Compound; Symmetry; Theory; Result; observed
NaBiS2 (sodium bismuth disulfide); I41/amd, No. 141; evGW0; calculated band gap Eg 1.36 eV; NaBiS2 (alloy, Fm-3m): band gap 1.4 eV (nanostructure, optical absorption)
rhombohedral antimony(III) iodide; -; PBE+D3(BJ); cell volume per atom 40.3 Å3/atom; volume 42.20 Å³/atom (diffraction)
LiHoIn2; Cmcm; phonons alone in r²SCAN, at 300 K; electron MFP at room temperature from r²SCAN 8.5 nm; -
WCoB; Pnma; GGA-PBEsol; "density ρ 14.02 g cm⁻³; total DOS at the Fermi energy 0.21 per eV per atom"; density 13.69 g/cm³